[HSEsol] LaMnFeSi2 in I-4m2, (100) surface, 4.0 Å film: vacuum work function = 3.42 eV
[DFT-r2SCAN] CaMg2Au2Al2 in R-3m: stiffness coefficient c11 = 157 GPa, stiffness coefficient c12 = 52.6 GPa, stiffness coefficient c13 = 40.5 GPa, stiffness coefficient c33 = 61.1 GPa, stiffness coefficient c44 = 32.7 GPa, stiffness coefficient c14 = -1.7 GPa
[DFT-r2SCAN] CoTi2S4 in Fd-3m: shortest Co–S distance = 2.25 Å, shortest Ti–S distance = 2.47 Å
[r2SCAN+rVV10] Ag2CuPTe4 in I-4, temp. 300 K: phonon frequency below which 50% of the heat is carried for a grain size of 100 nm = 32 cm-1, phonon frequency below which 90% of the heat is carried for a grain size of 100 nm = 99 cm-1
[r2SCAN+rVV10] C9H13ClNO2P in P-1: stiffness coefficient c11 = 19.3 GPa, stiffness coefficient c12 = 3.3 GPa, stiffness coefficient c13 = 5.9 GPa, stiffness coefficient c22 = 21.6 GPa, stiffness coefficient c23 = 7.3 GPa, stiffness coefficient c33 = 15.7 GPa
[r2SCAN+rVV10] Tl2Np2ZrSe6 in C2/m: electric field gradient Vzz at Tl = -5.80 ×10²¹ V/m², EFG asymmetry parameter η at the Tl site = 0.01, electric field gradient Vzz at Zr = -1.06 ×10²¹ V/m², EFG asymmetry parameter η at the Zr site = 0.47, magnitude of CQ(Zr) = 4.51 MHz, position of the highest-frequency peak in the zirconium NQR spectrum = 1.30 MHz
[DFT-r2SCAN] Mg2Pd8Bi in C2/m: enthalpy of formation = -0.41 eV/atom
[r2SCAN + SOC] CaYCuS3 in Cmcm, holes: Seebeck coefficient at 300 K and a carrier concentration of 1e+18 cm⁻³ = 585 μV/K, Seebeck coefficient at 300 K and a carrier concentration of 1e+19 cm⁻³ = 389 μV/K, Seebeck coefficient at 300 K and a carrier concentration of 1e+20 cm⁻³ = 205 μV/K, Seebeck coefficient at 300 K and a carrier concentration of 1e+21 cm⁻³ = 75 μV/K
[r2SCAN+U] NaTl2CuF8 in P-1: average Na Bader charge = 0.91 e, average Tl Bader charge = 1.72 e, average Cu Bader charge = 1.39 e, average F Bader charge = -0.72 e
[DFT-r2SCAN] Ca3ScPd4 in P4/mmm: spectral width of the hyperbolic regime = 0.00 eV, average interband contribution to Im(ε) in the 800–2500 nm range = 39
[DFT-HSE06] MgRh2In in Fm-3m (remark: doubtful): average electron speed at the Fermi level = 8.929 10⁵ m/s
[r2SCAN+rVV10 with HSE06 band edges] Ta(110) [Im-3m]/GaSb(110) [F-43m] contact (remark: this method failed a lab check: a barrier's change between two metals on one substrate): n-type Schottky barrier = 0.287 eV, p-type Schottky barrier = 0.327 eV
[DFT-r2SCAN] Ag2Au4Zn5 in P2/m: average QTAIM atomic volume of Ag = 17.1 Å³, average QTAIM atomic volume of Au = 20.6 Å³, average QTAIM atomic volume of Zn = 12.9 Å³
[DFT-r2SCAN] Ca2Co2SiC in Immm: dip position in the reflection spectrum = 570 nm, R_min at the reflectivity dip = 42 %
[HSE06 + SOC] junction between ZnxCd1−xSe (x = 0.5625) and Zn0.8125Cd0.125Mg0.0625Se0.75Te0.25 (substrate: Zn0.75Cd0.25Se(001)): Ec(Zn0.8125Cd0.125Mg0.0625Se0.75Te0.25) - Ec(Zn0.5625Cd0.4375Se) = 0.389 eV, Ev(Zn0.5625Cd0.4375Se) - Ev(Zn0.8125Cd0.125Mg0.0625Se0.75Te0.25) = -0.335 eV, theoretical band gap Eg of Zn0.5625Cd0.4375Se = 1.79 eV, theoretical band gap Eg of Zn0.8125Cd0.125Mg0.0625Se0.75Te0.25 = 1.84 eV
[DFT-r2SCAN] LiMg2Tl in Fm-3m, (100)-oriented surface, terminated by a half-occupied layer of Mg over LiTl: vacuum work function = 3.45 eV
[r2SCAN+U] MgAlCrO4 spinel in Imma: largest spin magnetic moment in an atom-centered sphere = 2.44 μB, ΔE (lowest non-altermagnetic order minus lowest altermagnetic order) = -1.2 meV per magnetic atom
[DFT-r2SCAN] Cu2ZnGeTe4 in Pc, temperature: 300: c-axis κ_lat at 300 K from first-principles Boltzmann transport (r²SCAN) = 7.90 W/m·K; vs experiment: Cu2ZnGeTe4 (I-4): thermal conductivity 3.8 W/(m K) (295 K, less the electrons' part, lattice part)
[DFT-r2SCAN] NiAuZn2 in P4/mmm: bulk resistivity times mean free path along the axis where the product is largest = 8.07 ×10⁻¹⁶ Ω m²
[r2SCAN+U] LuY15Mo16O48 in Cm: mass per unit volume = 6.41 g cm⁻³, signed distance to the hull of all other phases (positive above) = 1 meV/atom
[DFT-r2SCAN] Nd7VO4Se8 in Pbam: n-type DOS effective mass = 5.4 m_0, effective DOS Nc (T = 300 K) = 3.1e+20 cm^-3, gap to the next-higher conduction band in the same spin channel = 0.00 eV, separation between Ec↑ and Ec↓ = 0.39 eV, hole effective mass mh* = 19 m_0, DOS effective mass m*_DOS (holes) = 7.8 m_0
[DFT-r2SCAN] GaAl3Sb3As in Pmm2, (100) in-plane biaxial strain of +0.75%: lowest optical-branch frequency at the BZ center (negative for an imaginary mode) = 65.45 cm-1
[DFT-HSE06] bismuth oxyselenide in Immm, constrained to the Bi2O2S lattice: absorption edge at α = 10 μm⁻¹ = 2.399 eV, spectral reflectance at 589 nm = 36.40 %, 589 nm refractive index = 4.042, k (589 nm) = 0.033, 193 nm refractive index = 1.671, k (193 nm) = 2.589
[DFT-r2SCAN] Gd3(BO3)2F3 in C2/c, at 300 K: phonon thermal conductivity in the a direction inside one 100 nm grain = 1.6 W/m·K, grain-interior phonon thermal conductivity parallel to b at 100 nm grain size = 1.5 W/m·K, lattice thermal conductivity along the c axis within a single 100 nm grain = 1.8 W/m·K
[DFT-r2SCAN] Ba2PdPt2 in C2/c: unscreened intraband plasma energy = 1.94 eV, minimum Drude plasma frequency over polarization directions = 1.44 eV, lowest plasmon frequency = 23.13 eV, solar absorptivity of the opaque material = 53 %, visible transmittance T_vis at a film thickness of 10 nm = 32 %, spectral width of the hyperbolic regime = 0.00 eV
[DFT-r2SCAN] InGa2AlO6 in C2/c: rigidity modulus = 79.0 GPa, elastic modulus = 207 GPa, Poisson ratio = 0.31, mass per unit volume = 5.69 g cm⁻³, bulk modulus B = 179 GPa, AU = 0.71
[r2SCAN+rVV10] CsRbNpS3 in C2/c: distance to the convex hull = 96 meV/atom, crystal binding energy relative to isolated atoms = 4.25 eV/atom, mass per unit volume = 4.31 g cm⁻³, SOC-corrected formation energy = -1.622 eV/atom
[DFT-r2SCAN] Ni15Al4Ge in P4/mmm: theoretical VBM–CBM gap = 0.00 eV
[DFT-r2SCAN] PtCuAgAu in P4mm: Fermi-level DOS including spin-orbit effects = 0.34 per eV per atom
[DFT-r2SCAN] ReMn2CuSi5 in Cm, spin polarisation off: mass per unit volume = 7.86 g cm⁻³, crystal binding energy relative to isolated atoms = 4.81 eV/atom
[r2SCAN+rVV10] IrWSe4 in Cm: stiffness coefficient c44 = 60.1 GPa, stiffness coefficient c55 = 13.2 GPa, stiffness coefficient c66 = 17.1 GPa, stiffness coefficient c15 = 1.5 GPa, stiffness coefficient c25 = -6.1 GPa, stiffness coefficient c35 = -29.7 GPa
[DFT-HSE06] thiospinel CoRh2S4 in Fd-3m, (100) surface, ending in Co over 2 S, from the bulk band edges: CBM depth below vacuum = 4.65 eV